First-principles data

PBEsol gives triclinic ordered LiIn0.5Al0.5Se0.5S1.5 [P1] a cell volume per atom of 21.7 Å³/atom.
r2SCAN+SOC predicts that n-type carriers in I-copper tungsten sulfide [I-42m] has a maximum PF/τ at 300 K with a Seebeck coefficient of at least 100 μV/K in magnitude of 6.6 ×10¹⁰ W/(m K² s).
r2SCAN+rVV10 gives monoclinic Rb2NaBiCl6 [P2_1/c] an average Rb Bader charge of 0.88 e, an average Na Bader charge of 0.88 e, an average Bi Bader charge of 1.76 e and an average Cl Bader charge of -0.73 e.
r2SCAN+SOC gives electrons in La2AgP2O [C2/m] (remark: The undoped crystal's own electrons and holes change the coefficient by 10 μV/K or more up to 10¹⁹ per cm³ at 600 K and up to 10²⁰ at 900 K, and the second set's often at heavier doping and lower temperature too. Those values, of which some even have their sign reversed, hang on the gap, and on giving electrons and holes the same relaxation time. r2SCAN usually makes a gap too narrow. HSE06 gives these bands a gap of 0.57 eV) a Seebeck coefficient α for a doping density of 1e+18/cm³ at 600 K of -78 μV/K, a Seebeck coefficient α for a doping density of 1e+19/cm³ at 600 K of -312 μV/K, a Seebeck coefficient α for a doping density of 1e+20/cm³ at 600 K of -181 μV/K and a Seebeck coefficient α for a doping density of 1e+21/cm³ at 600 K of -54 μV/K.
r2SCAN+rVV10 gives the tetragonal CuInTe2 (110)/tetragonal CuBSe2 (110) interface a work of interfacial separation of 0.25 J/m², a minimum distance across the interface d_min of 3.03 Å and an interface dipole of 0.34 eV.
r2SCAN predicts that cubic Sr4CaB3N6 [Im-3m] has a boron electric field gradient (EFG) asymmetry parameter of 0.00, a magnitude of the B quadrupole coupling constant of 3.42 MHz, a max. NQR freq. (B) of 1.71 MHz, an electric field gradient (EFG) V_zz at nitrogen nuclei of -0.89 ×10²¹ V/m², a nitrogen electric field gradient (EFG) asymmetry parameter of 0.00 and a magnitude of the N quadrupole coupling constant of 0.441 MHz.
r2SCAN predicts that orthorhombic ordered V7W0.5Mo0.5 [Cmmm] has a shear modulus of 53.7 GPa, a Young's modulus of elasticity of 145 GPa, a Poisson's ratio of 0.35, a crystal density of 7.53 g/cm3, a K of 164 GPa and a universal anisotropy factor A_U of 0.55.
r2SCAN+rVV10 predicts that the trigonal SiTe2 (01-11)/cubic AlSb (110) interface (remark: this method failed a lab check: work of separation) has a work of interfacial separation of 0.460 J/m².
r2SCAN+rVV10 predicts that orthorhombic BaSr2Te3 [Immm] has a distance between the nearest strontium and tellurium atoms of 3.33 Å and a distance between the nearest barium and tellurium atoms of 3.40 Å.
r2SCAN+rVV10 gives triclinic C15H11N5O [P-1] a hull distance of 336 meV per atom, an atomisation energy per atom of 5.17 eV atom⁻¹ and a crystal density of 1.51 g/cm3.
r2SCAN gives trigonal Be3Zn3S4Te2 [P3m1] (+0.75% isotropic strain within the (0001) plane) an E(ε) − E(0) of 1.102 meV per atom and an average of the two in-plane principal stresses (tension taken as positive) of 1.197 GPa.
HSE06 gives monoclinic Tl2Pa3Se8 [C2/m] a calculated band gap of 0.39 eV.
r2SCAN predicts that rhombohedral Zr3AuZn8 [R3m] has a Drude plasma energy ħΩ_p of 1.95 eV, an rms Fermi velocity ⟨v_F²⟩^(1/2) of 2.13 ×10⁵ m/s, an interconnect figure of merit ρλ of 30.0 ×10⁻¹⁶ Ω m², a smallest intraband plasma frequency of 1.63 eV, a maximum plasma frequency of 2.09 eV and a ρλ along the most favorable axis of 26.3 ×10⁻¹⁶ Ω m².
r2SCAN predicts that cubic LaNiBi [F-43m] has a distance between the nearest lanthanum and nickel atoms of 2.90 Å and a distance between the nearest nickel and bismuth atoms of 2.90 Å.
r2SCAN with HSE06 band edges predicts that B vacancy in Ba6SrZr(BO3)6 [R-3] (remark: further charges may be stable) has a no-phonon line energy for hole trapping by the defect in charge state -2 of 2.99 eV.
r2SCAN+rVV10 gives trigonal Li2UBr6 [P-31c] a distance between the nearest lithium and bromine atoms of 2.74 Å and a distance between the nearest uranium and bromine atoms of 2.78 Å.
r2SCAN predicts that trigonal PdPt3Cu2 [P-3m1] has a reflectivity for light of wavelength 450 nm of 63 %, a reflectivity for light of wavelength 550 nm of 67 %, a reflectivity for light of wavelength 633 nm of 71 % and a reflectivity for light of wavelength 650 nm of 72 %.
HSE06 gives rhombohedral BaSiH6 [R-3m] a calculated E_g (direct) of 4.10 eV and a calculated band gap with SOC of 2.73 eV.
r2SCAN gives Ca2AuAl3 [P63/mmc] an interband contribution to ε_2 at 0.5 eV of 46, an interband contribution to ε_2 at 0.75 eV of 64, an interband contribution to ε_2 at 1 eV of 50, an interband contribution to ε_2 at 1.25 eV of 35, an interband contribution to ε_2 at 1.5 eV of 28 and an interband contribution to ε_2 at 2 eV of 19.
MACE-MPA-0+D3(BJ) (machine-learned potential) gives monoclinic ordered Bi2Te2Se0.5S0.5 [P2/m] a lowest zone-centre optic mode frequency (negative when imaginary) of 43.52 cm^-1.
PBEsol predicts that hexagonal Hf2SiO [P6_3/mmc] has an E_form of -1.43 eV atom⁻¹.
HSE06 gives tetragonal TlLaCr2O8 [P4/nnc] a calculated band gap of 3.75 eV.
r2SCAN predicts that hcp manganese [P6_3/mmc] (spin-restricted) has a cell volume per atom of 10.4 Å³/atom. In experiments on Mn (I-43m), the volume is 12.21 Å³/atom (298 K, diffraction).
HSE06 gives orthorhombic Cs2SnP2 [Ibam] a cell volume per atom of 37.7 Å³/atom.
r2SCAN gives hexagonal Ta4SnC2As [P-6m2] a bulk modulus B_0 of 204 GPa.
r2SCAN predicts that rhombohedral BTO [R3m] (calculated at 600 K) has a median mean free path of heat-carrying phonons of 11 nm, a median group velocity v_g of the heat carriers of 3.3 km s⁻¹ and a thermal-conductivity-weighted median phonon lifetime of 2.8 ps.
revTPSS predicts that TiAu2Zn [Fm-3m] has an E_form of -0.37 eV atom⁻¹.
r2SCAN gives orthorhombic SrNb2O4 [Pbcm] a shear modulus of 80 GPa and a Young's modulus of elasticity of 207 GPa.
r2SCAN gives orthorhombic MnPd2 [Pnma] (calculated at 600 K) (remark: metallic, and in good metals electrons carry most of the heat; the lattice part leaves out scattering by electrons, so may be too high) a lattice contribution to the thermal conductivity parallel to a of 2.3 W/(m K), a lattice thermal conductivity along the b axis of 2.1 W/(m K) and a lattice thermal conductivity along the c axis of 2.1 W/(m K).
r2SCAN gives rhombohedral Sr3HoRhO6 [R-3c] (remark: 4f levels left out) a hull distance of 0.0 meV per atom and a crystal density of 6.69 g/cm3.
r2SCAN predicts that monoclinic LaCrO4F [C2/m] has a crystal density of 3.78 g/cm3.
PET-MAD-S 1.6 (machine-learned potential) predicts that monoclinic ordered LiCNSe0.5S0.5 [Pm] has a lowest zone-centre optic mode frequency (negative when imaginary) of 51.10 cm^-1.